formula & symmetry & system & method & remark & result & experiment \\
\hline
BaInGa3 & I4mm & - & r2SCAN & - & states at the Fermi level per eV per atom of its element (Ba 5d) 0.23; states at the Fermi level per eV per atom of its element (In 5s) 0.012; states at the Fermi level per eV per atom of its element (In 5p) 0.25; states at the Fermi level per eV per atom of its element (Ga 4s) 0.065; states at the Fermi level per eV per atom of its element (Ga 4p) 0.26 & - \\
BiScS2 & R-3m & - & r2SCAN & - & field gradient Vzz (Bi) 74.9 ×10²¹ V/m²; field gradient's asymmetry (Bi) 0.00; quadrupole coupling size (Bi) 765 MHz; highest NQR line (Bi) 127 MHz; field gradient Vzz (Sc) -0.48 ×10²¹ V/m²; field gradient's asymmetry (Sc) 0.00 & - \\
Tl2RuCl6 & I4/mmm & - & HSE06 & - & computed band gap 1.48 eV & - \\
Zr2S3 & P-31c & - & r2SCAN & - & permittivity at 633 nm (ε1) -1.1; permittivity at 633 nm (ε2) 4.5 & - \\
Cd3Hg3S2Te4 & P3m1 & - & HSE06 & doubtful: it includes the strain energy of another functional's geometry & formation energy -0.40 eV per atom & - \\
Ag2Sc2HfS6 & P-31m & - & r2SCAN + spin-orbit coupling & The undoped crystal's own electrons and holes change the coefficient by 10 μV/K or more up to 10¹⁸ per cm³ at 900 K, and the second set's often at heavier doping and lower temperature too. Those values hang on the gap, and on giving electrons and holes the same relaxation time. r2SCAN usually makes a gap too narrow. HSE06 gives these bands a gap of 1.82 eV & undoped Seebeck coefficient with scattering by density of states (600 K) -117 μV/K; undoped Seebeck coefficient with scattering by density of states (900 K) -24 μV/K & - \\
Fe5Ni3 & R32 & - & PBEsol & - & lowest optical phonon at the zone centre (negative if imaginary) 104.4 cm⁻¹ & - \\
hcp Os & - & - & r2SCAN & - & bulk modulus 431 GPa & bulk modulus = 411 GPa (hcp, powder, 300 K, angle-dispersive XRD in diamond anvil cell) \\
4H SiC(10-10)/orthorhombic ZnSiN2(100) interface, lattice match 2 & - & - & r2SCAN+rVV10 & - & work of separation 2.94 J/m²; shortest distance across 1.63 Å; interface dipole -0.590 eV & - \\
Ag5F4Br & I4/m & - & HSE06 & - & computed band gap 1.37 eV & - \\
HfZr2Ni4Bi2Sb2 & I-42m & - & r2SCAN & - & bulk over shear modulus 1.76; longitudinal sound speed 4.64 km/s; transverse sound speed 2.64 km/s; mean sound speed 2.93 km/s; Debye temperature 318 K; minimum lattice thermal conductivity 0.73 W/(m K) & - \\
P2TeO6F2 & P-3 & electrons as charge carriers & HSE06 + spin-orbit coupling & The electrons are so heavy that they may hop rather than move in bands, which the calculation assumes & Seebeck coefficient at 900 K (doping 1e+18 per cm³) -793 μV/K; Seebeck coefficient at 900 K (doping 1e+19 per cm³) -594 μV/K; Seebeck coefficient at 900 K (doping 1e+20 per cm³) -396 μV/K; Seebeck coefficient at 900 K (doping 1e+21 per cm³) -194 μV/K & - \\
Ca2NiPtSn4 & Amm2 & 119Sn nuclear gamma resonance (NGR) spectrum & r2SCAN & - & mean isomer shift against CaSnO3 or SnO2 2.03 mm/s & - \\
orthorhombic NiSi(011)/orthorhombic Sb2Se3(101) interface & - & - & r2SCAN+rVV10 & - & shortest distance across 2.27 Å; interface dipole -0.32 eV & - \\
HfSeS & P21/m & - & r2SCAN+rVV10 & - & mean phonon frequency (Hf) 110 cm-1; mean phonon frequency (Se) 158 cm-1; mean phonon frequency (S) 263 cm-1 & - \\
HfMoTc & Cmcm & - & r2SCAN+rVV10 & - & shear modulus 115 GPa; Young's modulus 294 GPa & - \\
La3OsCl3 & P21/m & - & HSE06 & - & computed least direct gap 0.21 eV; computed band gap with spin-orbit coupling 0.09 eV; computed least direct gap with spin-orbit coupling 0.21 eV & - \\
NaTlSn2F6 & R3 & - & r2SCAN+rVV10 & - & electron density of states mass 3.7 m_e; effective density of conduction states at 300 K 1.8e+20 per cm³; distance to the next conduction band 0.50 eV; hole mass 2.3 m_e; hole density of states mass 2.3 m_e; effective density of valence states at 300 K 8.8e+19 per cm³ & - \\
tetragonal BAsO4(100)/cubic BaSe(100) interface & - & - & r2SCAN+rVV10 & - & work of separation 0.365 J/m²; shortest distance across 2.52 Å; interface dipole 1.62 eV & - \\
Sr2CuO2Br2 & I4/mmm & at 600 K & r2SCAN+rVV10 & - & lattice thermal conductivity (a) 2.6 W/(m K); lattice thermal conductivity (b) 2.6 W/(m K); lattice thermal conductivity (c) 0.58 W/(m K) & - \\
CuV6O15 & P1 & - & r2SCAN+U & - & shear modulus 34.5 GPa; Young's modulus 87.3 GPa; Poisson ratio 0.26; density 3.80 g/cm³; hydrostatic bulk modulus 38.7 GPa; universal anisotropy index 4.1 & - \\
Ti3PS3 & I4132 & - & r2SCAN & - & bulk over shear modulus 1.39; longitudinal sound speed 6.79 km/s; transverse sound speed 4.11 km/s; mean sound speed 4.55 km/s; Debye temperature 525 K; minimum lattice thermal conductivity 1.3 W/(m K) & - \\
Ca3Ga2P4 & C2/c & 600 K & r2SCAN & - & lattice thermal conductivity 1.1 W/(m K); isotopically pure lattice thermal conductivity 1.1 W/(m K); lattice thermal conductivity in 100 nm grains 0.94 W/(m K); lattice thermal diffusivity 0.61 mm²/s; isochoric heat capacity 1.82 MJ/(m³ K); heat capacity weighted anharmonic linewidth percent of frequency 6.6 & - \\
Fm-3m HfN(100) on P-4m2 HgCdTe2(001) [zincblende (100)] & - & - & r2SCAN+rVV10 & this method failed a lab check: work of separation & work of separation 1.35 J/m² & - \\